{"compound": "α-LiAlO2", "space_group": "R-3m", "system": "-1.5% uniaxial strain along [0001]", "method": "r2SCAN+D4", "theoretical energy band gap [eV]": 7.47}
{"compound": "Na2PbCl6 (sodium hexachloroplumbate(IV))", "space_group": "R-3", "method": "HSE", "theoretical energy band gap [eV]": 2.91}
{"compound": "pyrite-type nickel diphosphide", "method": "RPBE", "theoretical energy band gap [eV]": 0.00, "measured": "NiP2 (monoclinic, C2/c): band gap = 0.5 eV (polycrystal, thermal gap extrapolated to 0 K, resistivity vs temperature)"}
{"compound": "NiMgLiH6", "space_group": "F-43m", "method": "r²SCAN", "theoretical energy band gap [eV]": 0.00}
{"compound": "ZnZrB2O6", "space_group": "R-3", "method": "HSE", "theoretical energy band gap [eV]": 5.89}
{"compound": "rock-salt LiBr", "space_group": "Fm-3m", "method": "PBE0@PBE", "theoretical energy band gap [eV]": 7.06, "measured": "band gap = 7.6 eV"}
{"compound": "zinc blende aluminum monophosphide", "space_group": "F-43m", "method": "GGA-PBE", "theoretical energy band gap [eV]": 1.59, "measured": "band gap = 2.45 eV (300 K, indirect)"}
{"compound": "Zn2MgO3", "space_group": "I4/mmm", "system": "uniaxial strain ε = -0.75% along [001]", "method": "HSE", "theoretical energy band gap [eV]": 3.42, "measured": "Zn2MgO3 (alloy, P63mc): band gap = 3.99 eV (film, optical transmission)"}
{"compound": "Pb4BaSe5", "space_group": "I4/m", "method": "HSE", "theoretical energy band gap [eV]": 1.62}
{"compound": "Li3AuO2", "space_group": "Fmmm", "method": "HSE", "theoretical energy band gap [eV]": 2.78}
{"compound": "Sr2NH", "space_group": "R-3m", "system": "+2.4% uniaxial strain along [11-20], other dimensions held", "method": "vdW-DF-cx", "theoretical energy band gap [eV]": 1.83}
{"compound": "rock salt boron monophosphide", "method": "HSE", "theoretical energy band gap [eV]": 0.00, "measured": "BP (zinc blende, F-43m): band gap = 2.0 eV"}